First-principles data

r2SCAN meta-GGA gives ScZrSeS (R3m) an abs(C<sub>Q</sub>) for Zr of 5.01 MHz, a highest nuclear quadrupole resonance frequency of zirconium of 1.50 MHz, a principal EFG component V<sub>zz</sub> at the Se site of 3.51 ×10²¹ V/m², an EFG asymmetry parameter η at the Se site of 0.00, a principal EFG component V<sub>zz</sub> at the S site of -0.87 ×10²¹ V/m² and an EFG asymmetry parameter η at the S site of 0.00. r2SCAN meta-GGA gives BaMgB₂O₅ (P2₁/c) an avg. Bader vol. (Ba) of 23.6 Å^3, an avg. Bader vol. (Mg) of 4.8 Å^3, an avg. Bader vol. (B) of 1.6 Å^3 and an avg. Bader vol. (O) of 15.8 Å^3. r2SCAN+U predicts that the (11-23) surface plane of huntite-type samarium ferroborate (outermost layer O, subsurface 2 O, O and Sm, from the bulk band edges) (remark: 4f levels left out) has a CBM depth below vacuum of 4.39 eV. r2SCAN meta-GGA predicts that the (110) surface of Mg2NiRh5B2 (P4/mbm) has a surface energy γ of 2.04 J/m2. HSE06+BSE predicts that monoclinic benzene (C6H6) (P21/c) (at 0.5 GPa) has an electron–hole binding energy of the lowest direct excitonic state of 2.039 eV and a 589 nm refractive index with excitonic contributions included of 1.918. r2SCAN meta-GGA predicts that La<sub>3</sub>Au<sub>2</sub>Ge<sub>2</sub> (C2/m, No. 12) has a single-crystal elastic constant C46 of 4.6 GPa. GW (G₀W₀@HSE06) predicts that Ge2TeSe (Pm) has a quasiparticle residue at the top of the valence band of 0.78 and a quasiparticle renormalization factor Z at the CBM of 0.78. r2SCAN meta-GGA predicts that La<sub>3</sub>AgAu<sub>2</sub> (P4/mmm, No. 123) has an elastic shear modulus of 18.7 GPa, a Young's modulus of 51.1 GPa, a Poisson's ratio σ of 0.37, a mass density of 9.36 g/cm³, a bulk modulus of 65.2 GPa and an A<sub>U</sub> of 0.06. HSE06 hybrid DFT gives C<sub>18</sub>H<sub>10</sub>Cl<sub>2</sub>O<sub>2</sub>S<sub>2</sub> (P-1, No. 2) a theoretical energy band gap of 1.99 eV. Experiment gives it an optical gap of 2.08 eV (295 K, optical spectroscopy). r2SCAN meta-GGA predicts that SrCuAlSe3 (P21/m) has an energy above the convex hull of 95 meV atom⁻¹, a cohesive energy E<sub>c</sub> of 4.01 eV/atom and a mass density of 5.16 g/cm³. r2SCAN meta-GGA gives K<sub>2</sub>Se<sub>2</sub>O<sub>7</sub> (C2/c, No. 15) an elastic shear modulus of 13 GPa and a Young's modulus of 34 GPa. PBE0-1/3 gives a neutral Cd vacancy in CsCdBr3 (P63/mmc) (30-atom cell) a theoretical widest DOS gap near the Fermi level E<sub>F</sub> of 4.245 eV, a total magnetic moment per cell of 2 Bohr magnetons and a highest spin magnetic moment among all atomic sites of 0.189 Bohr magnetons. When undoped CsCdBr3 (P63/mmc) is measured, the optical gap is 4.1 eV (experimental value quoted from earlier work). r2SCAN meta-GGA gives PdW on amorphous ZrO2 (remark: a learned potential made the glass; this method failed a lab check: effective work function on HfO₂) an effective workfunction Φ<sub>eff</sub> of 4.263 eV. r2SCAN+rVV10 predicts that cubic NaBr(100) with an orthorhombic CaNb<sub>2</sub>O<sub>4</sub>(100) overlayer has an ideal work of separation (W<sub>sep</sub>) of 0.327 J/m2, a shortest interfacial contact distance of 2.45 angstrom and an interface dipole barrier of 1.29 eV. r2SCAN+rVV10 with HSE06 band edges predicts that Pnma NiGe(001) on Fm-3m Li2Se(111) (remark: this method failed a lab check: a barrier's change between two metals on one substrate) has an n-type Schottky barrier height of 1.95 eV and a p-type Schottky barrier height of 1.72 eV. r2SCAN with HSE06 band edges gives Cu on InGaAs2(110) (remark: this method failed a lab check: a barrier's change between two contacts on one III–V crystal; this method failed a lab check: a barrier's change between two nitrides or other such compounds on Si or Ge) a p-type Schottky barrier height of 0.55 eV. optB88-vdW gives Ag<sub>3</sub>In<sub>5</sub> (Pmmm, No. 47) (remark: doubtful: it includes the strain energy of another functional's geometry) a formation energy from the elements of 0.06 eV/atom. r2SCAN+U gives NaLiPu<sub>2</sub>Br<sub>8</sub> (P2/m, No. 10) an energy above the convex hull of 29 meV atom⁻¹ and a mass density of 4.85 g/cm³. HSE06 hybrid DFT gives Ti<sub>3</sub>CoAl<sub>8</sub> (P2/m, No. 10) a N(E) within ~0.4 eV of E<sub>F</sub> of 0.326 states/eV per atom. PET-OMat-S (machine-learned potential) predicts that Mg<sub>2</sub>Cd<sub>6</sub>S<sub>5</sub>Se<sub>3</sub> (P3m1, No. 156) has a K<sub>0</sub> of 50 GPa. Boltzmann equation in r2SCAN+rVV10 predicts that CdTe2 (Pa-3) (temperature: 300) has a r2SCAN BTE lattice thermal conductivity at 300 K, averaged over x, y and z of 0.78 W m⁻¹ K⁻¹, a 300 K lattice thermal conductivity (LTC) in the lowest-κ direction from r2SCAN Boltzmann transport calculations of 0.78 W m⁻¹ K⁻¹, a highest-to-lowest directional ratio of lattice thermal conductivity κ<sub>l</sub> at 300 K obtained by solving the BTE with r2SCAN force constants of 1.00, a mean phonon Γ/ω at 300 K (r2SCAN BTE) of 6.86 % and a coherence fraction κ<sub>C</sub>/(κ<sub>P</sub> + κ<sub>C</sub>) at 300 K from r2SCAN BTE calculations of 22.66 %. r2SCAN+rVV10 with HSE06 band edges predicts that an oxygen-on-chlorine antisite defect (OCl) in SrSn<sub>2</sub>Cl<sub>6</sub>·5H<sub>2</sub>O (C2/c, No. 15) (site 8f at 0.14 0.17 0.96) has a ZPL (e⁻ capture at q = 0) of 3.58 eV, an E<sub>rel</sub> (e⁻ capture at q = 0) of 1.43 eV, a mean phonon energy E<sub>ph</sub> for capture of an electron by the 0 charge state of 46 meV, a Huang–Rhys factor S (lower bound, electron capture, q = 0) of 31.1, a configuration-coordinate crossing-point barrier for electron capture by the 0 charge state of 0.81 eV and a peak emission energy E<sub>em</sub> for electron capture at charge 0 (if radiative) of 2.16 eV. r2SCAN+rVV10 predicts that the (100) surface plane of cubic perovskite barium titanate (against: water) (remark: from the mean of two faces 4.0 eV apart; the crystal distorts in a learned potential) has a depth of the valence band maximum below the vacuum level in semilocal DFT of 5.04 eV and a surface semilocal EA of 2.85 eV. Experimentally, BaTiO3 (phase not stated) has a surface electron affinity of 3.82 eV (conduction band minimum relative to vacuum). r2SCAN meta-GGA predicts that a random solid solution of Al<sub>0.875</sub>Mo<sub>0.125</sub>N (P6<sub>3</sub>mc, No. 186) has a formation energy from the elements of -1.35 eV/atom.